| crystal | symmetry | case | theory | remark | top optical phonon [cm⁻¹] | experiment |
|---|---|---|---|---|---|---|
| cubic O3Re | - | - | r2SCAN meta-GGA | without LO-TO splitting | 709 | - |
| rutile MgF2 | P42/mnm | +2% uniaxial strain along [001] | DFT (PBEsol) | without LO-TO splitting | 504 | unstrained MgF2 (rutile, P42/mnm): highest zone-centre phonon = 511.2 cm⁻¹ (single crystal, 300 K, Raman spectroscopy) |
| D022 Al3Ta | - | (110) biaxial strain, ε = -3.6% | EAM (force field) | without LO-TO splitting | 330 | - |
| Hg(SCN)2 | C2/m | - | r2SCAN meta-GGA | without LO-TO splitting | 2141 | highest zone-centre phonon = 2112 cm⁻¹ (Raman spectroscopy) |
| Na2Te | Fm-3m | at p = 6 GPa | DFT (PBEsol) | without LO-TO splitting | 209 | - |
| AlAsBN | R3m | - | DFT-LDA | without LO-TO splitting | 881 | - |
| ordered Cd0.5Mg0.5S | P3m1 | - | DFT (PBEsol) | without LO-TO splitting | 328 | - |
| PbS3Zr | Pnma | - | r2SCAN meta-GGA | without LO-TO splitting | 399 | - |
| LaOs2Si2 | I4/mmm | - | PET-OMAD-S (machine-learned potential) | without LO-TO splitting | 377 | - |
| Al2C2Ta3Ti | P3m1 | - | r2SCAN meta-GGA | without LO-TO splitting | 671 | - |
| AgCu2Ir | P4/mmm | - | MACE-MPA-0 (machine-learned potential) | without LO-TO splitting | 220 | - |
| BaGeSe3 | Cmc21 | - | r2SCAN+rVV10 | without LO-TO splitting | 308 | - |
| ordered Cd0.5Zn0.5S | P-4m2 | - | DFT (PBEsol) | without LO-TO splitting | 307 | - |
| α-rhombohedral B | - | at p = 10 GPa | DFT (PBEsol) | without LO-TO splitting | 1239 | - |
| Al3As2Sb | I-4m2 | - | DFT (PBEsol) | without LO-TO splitting | 365 | - |
| RuTi2C2N | P-3m1 | - | PET-OMat-S (machine-learned potential) | without LO-TO splitting | 670 | - |